PBEsol+DMFT gives TaW₃Rh₂ (space group #65) a computed Eg of 0.00 eV.
PBEsol gives a (010)-oriented surface of Ti₂Mo₃Si₄ (space group #14) (thickness t = 13.2 Å) a computed Eg of 0.00 eV.
HSE06 gives Na₃Li₃MnBr₈ (space group #166) a computed Eg of 4.98 eV.
G0W0@PBE predicts that CdSiP₂ chalcopyrite (single point on the r2SCAN geometry) has a computed Eg of 1.99 eV. As measured, it has a band gap of 2.15 eV (chalcopyrite).
HSE06 predicts that Sc₂Se₂S (space group #71) has a computed Eg of 1.21 eV.
HSEsol predicts that Bi₁₂NiTa₃O₂₈ (space group #1) has a computed Eg of 1.01 eV.
r2SCAN gives Mo₂CoIr (space group #25) a computed Eg of 0.00 eV.
HSE06 gives CrVO3 (space group P1) a computed Eg of 2.58 eV.